Computed values

| Formula | Space group | Method | Result | experimental value |
|---|---|---|---|---|
| CeCo3B2 | P6/mmm | r2SCAN meta-GGA | convex hull distance ΔE_hull 0.0 meV per atom; energy of cohesion 5.48 eV per atom; density of states at the Fermi level 0.42 per eV per atom; bare Sommerfeld coefficient 5.94 mJ/(mol K²); density 8.53 g/cm^3 | Sommerfeld coefficient = 9.72 mJ/(mol K²) (specific heat) |
| praseodymium zinc germanide (Pr2Zn6Ge3) | P-62m, hexagonal | r2SCAN meta-GGA | convex hull distance ΔE_hull 0.0 meV per atom; density of states at the Fermi level 0.12 per eV per atom; bare Sommerfeld coefficient 3.1 mJ/(mol K²); density 7.17 g/cm^3 | - |
| PdAuSb4 | P21/c | r2SCAN meta-GGA | convex hull distance ΔE_hull 0.0 meV per atom; energy of cohesion 3.16 eV per atom; density of states at the Fermi level 0.45 per eV per atom; bare Sommerfeld coefficient 6.36 mJ/(mol K²); density 9.03 g/cm^3; formation energy with SOC -0.213 eV per atom | - |
| uranium iridium silicide (UIrSi3) | I4mm, tetragonal | r2SCAN meta-GGA | convex hull distance ΔE_hull 0.0 meV per atom; energy of cohesion 6.01 eV per atom; density of states at the Fermi level 0.36 per eV per atom; bare Sommerfeld coefficient 4.25 mJ/(mol K²); density 9.96 g/cm^3; formation energy with SOC -0.680 eV per atom | Sommerfeld coefficient = 31 mJ/(mol K²) (below 4 K, from the specific heat, on a single crystal) |
| Zr2Rh3Al intermetallic | P63/mmc, hexagonal | r2SCAN meta-GGA | convex hull distance ΔE_hull 85 meV per atom; energy of cohesion 6.12 eV per atom; density of states at the Fermi level 0.66 per eV per atom; bare Sommerfeld coefficient 9.30 mJ/(mol K²); density 8.80 g/cm^3 | - |
| Ta2Ni3B2 | Cmmm | r2SCAN meta-GGA | convex hull distance ΔE_hull 111 meV per atom; energy of cohesion 6.52 eV per atom; density of states at the Fermi level 0.43 per eV per atom; bare Sommerfeld coefficient 7.07 mJ/(mol K²); density 12.09 g/cm^3; formation energy with SOC -0.484 eV per atom | - |
| La2Y2Rh3 | I213 | r2SCAN meta-GGA | convex hull distance ΔE_hull 10 meV per atom; energy of cohesion 5.39 eV per atom; density of states at the Fermi level 0.55 per eV per atom; bare Sommerfeld coefficient 9.10 mJ/(mol K²); density 7.46 g/cm^3 | - |
| lutetium iron germanide (LuFe6Ge6) | P6/mmm, hexagonal | r2SCAN meta-GGA | convex hull distance ΔE_hull 0.0 meV per atom; energy of cohesion 4.48 eV per atom; density of states at the Fermi level 0.39 per eV per atom; bare Sommerfeld coefficient 11.8 mJ/(mol K²); density 8.59 g/cm^3 | - |
| Ni5Cu2Zn5 | C2/m | r2SCAN meta-GGA | convex hull distance ΔE_hull 61 meV per atom; energy of cohesion 3.35 eV per atom; density of states at the Fermi level 0.42 per eV per atom; bare Sommerfeld coefficient 11.9 mJ/(mol K²); density 8.92 g/cm^3 | - |
| platinum gold arsenide (Pt3AuAs8) | R-3, rhombohedral | r2SCAN meta-GGA | convex hull distance ΔE_hull 32 meV per atom; energy of cohesion 4.04 eV per atom; density of states at the Fermi level 0.33 per eV per atom; bare Sommerfeld coefficient 9.4 mJ/(mol K²); density 10.25 g/cm^3; formation energy with SOC -0.423 eV per atom | - |
| TiV3W2 intermetallic | P-3m1, trigonal | r2SCAN meta-GGA | convex hull distance ΔE_hull 68 meV per atom; energy of cohesion 5.76 eV per atom; density of states at the Fermi level 0.52 per eV per atom; bare Sommerfeld coefficient 7.38 mJ/(mol K²); density 10.54 g/cm^3; formation energy with SOC 0.015 eV per atom | - |
| palladium rhodium telluride (Pd2RhTe2) | Ibam, orthorhombic | r2SCAN meta-GGA | convex hull distance ΔE_hull 0.0 meV per atom; energy of cohesion 4.02 eV per atom; density of states at the Fermi level 0.33 per eV per atom; bare Sommerfeld coefficient 3.85 mJ/(mol K²); density 9.73 g/cm^3; formation energy with SOC -0.369 eV per atom | - |
| silver zinc fluoride (Ag4ZnF7) | C2/m, monoclinic | r2SCAN meta-GGA | convex hull distance ΔE_hull 47 meV per atom; energy of cohesion 3.11 eV per atom; density of states at the Fermi level 0.39 per eV per atom; bare Sommerfeld coefficient 11.2 mJ/(mol K²); density 6.53 g/cm^3 | - |
| ScTaCo2 intermetallic | P4/mmm, tetragonal | r2SCAN meta-GGA | convex hull distance ΔE_hull 0.0 meV per atom; energy of cohesion 5.64 eV per atom; density of states at the Fermi level 0.50 per eV per atom; bare Sommerfeld coefficient 4.76 mJ/(mol K²); density 9.47 g/cm^3; formation energy with SOC -0.284 eV per atom | - |
| Hf2ZrTiN | P4/mmm | r2SCAN meta-GGA | convex hull distance ΔE_hull 95 meV per atom; energy of cohesion 6.35 eV per atom; density of states at the Fermi level 0.59 per eV per atom; bare Sommerfeld coefficient 6.90 mJ/(mol K²); density 9.51 g/cm^3; formation energy with SOC -0.780 eV per atom | - |
| strontium silver tin germanide (Sr2Ag4Sn3Ge) | P-4m2, tetragonal | r2SCAN meta-GGA | convex hull distance ΔE_hull 55 meV per atom; energy of cohesion 3.19 eV per atom; density of states at the Fermi level 0.40 per eV per atom; bare Sommerfeld coefficient 9.4 mJ/(mol K²); density 6.96 g/cm^3; formation energy with SOC -0.322 eV per atom | - |